First-principles data

With r2SCAN meta-GGA, we obtain for tetragonal Al2Mn2YC in P4/mmm a compression modulus of 103 GPa.
With r2SCAN meta-GGA, we obtain for Fe2Ir3 in R-3m a compression modulus of 275 GPa.
Calculations on cubic MgNaSb in F-43m with WC yield a compression modulus of 35 GPa.
Calculations on Ca2La3Ge3 in P63/mcm with r2SCAN meta-GGA yield a compression modulus of 51 GPa.
With r2SCAN meta-GGA, we obtain for tetragonal RhCoFe2 in P4/mmm a compression modulus of 203 GPa.
Calculations on orthorhombic ReTaB in Pmma with revTPSS yield a compression modulus of 337 GPa.
With r²SCAN+rVV10, we obtain for orthorhombic AuLaSrSe3 in Cmcm a compression modulus of 50 GPa.
Calculations on triclinic C7H6IN3O4S2 in P1 with rVV10 yield a compression modulus of 21 GPa.
With r2SCAN meta-GGA, we obtain for orthorhombic BaB2Se6 in Cmce a compression modulus of 25 GPa.
Calculations on NiScGaO4 in Imma with r²SCAN+U yield a compression modulus of 194 GPa.
Calculations on monoclinic Ag2P3 in C2/m with r2SCAN meta-GGA yield a compression modulus of 75 GPa.
With DFT (PBEsol), we obtain for tetragonal Be4CsP3 in P4/mmm a compression modulus of 57 GPa.
With r2SCAN meta-GGA, we obtain for tetragonal AgPt4La2Si3 in P-4m2 a compression modulus of 144 GPa.
With r2SCAN meta-GGA, we obtain for YFe3Si2 in P63/mmc a compression modulus of 124 GPa.
With r2SCAN meta-GGA, we obtain for cubic CrMoNbTa in F-43m a compression modulus of 191 GPa.
Calculations on tetragonal ScYGe in I4/mmm with r2SCAN meta-GGA yield a compression modulus of 76 GPa.
With r²SCAN+rVV10, we obtain for tetragonal SnSrBa2N in P4/mmm a compression modulus of 40 GPa.
Calculations on tetragonal Al2CuIr2CrV2 in P-4m2 with r2SCAN meta-GGA yield a compression modulus of 199 GPa.
With r²SCAN+rVV10, we obtain for orthorhombic AlCdSbTe in Pmn21 a compression modulus of 48 GPa.
With r2SCAN meta-GGA, we obtain for Ba2Pt4Ge5 in Cmcm a compression modulus of 100 GPa.
With PET-OMat-S (machine-learned potential), we obtain for cubic PtTbAs in F-43m a compression modulus of 103 GPa.
With r²SCAN+rVV10, we obtain for trigonal Bi4AgTe2 in P-3m1 a compression modulus of 37 GPa.
Calculations on cubic perovskite strontium metasilicate (under 10 GPa pressure) with AFQMC yield a compression modulus of 270 GPa. Experimentally, SrSiO3 (Pm-3m) at ambient pressure has a bulk modulus of 211 GPa (diamond-anvil cell P-V data).
With r2SCAN meta-GGA, we obtain for hexagonal SnAgEr in P63mc a compression modulus of 81 GPa.
With r²SCAN+rVV10, we obtain for tetragonal HgK2GeSe4 in I-42m a compression modulus of 27 GPa.
With DFT (PBEsol), we obtain for cubic ordered Sr0.5Ca0.5Au in Fm-3m a compression modulus of 51 GPa.
With r²SCAN+rVV10, we obtain for monoclinic VBa2Se5 in Cm a compression modulus of 35 GPa.
With r2SCAN meta-GGA, we obtain for rhombohedral Ga2CuPt4Y in R-3m a compression modulus of 148 GPa.
With r2SCAN meta-GGA, we obtain for orthorhombic aluminum tetraoxycarbide (Al4CO4) in Cmc21 a compression modulus of 138 GPa.
Calculations on hexagonal Sn3Rh9Lu3Si2 in P-62m with r2SCAN meta-GGA yield a compression modulus of 175 GPa.
Calculations on rhombohedral Al12Fe7WSi10 in R3 with r2SCAN meta-GGA yield a compression modulus of 123 GPa.
With MACE-MPA-0 (machine-learned potential), we obtain for monoclinic CdAg2GeTeSe3 in Cm a compression modulus of 39 GPa.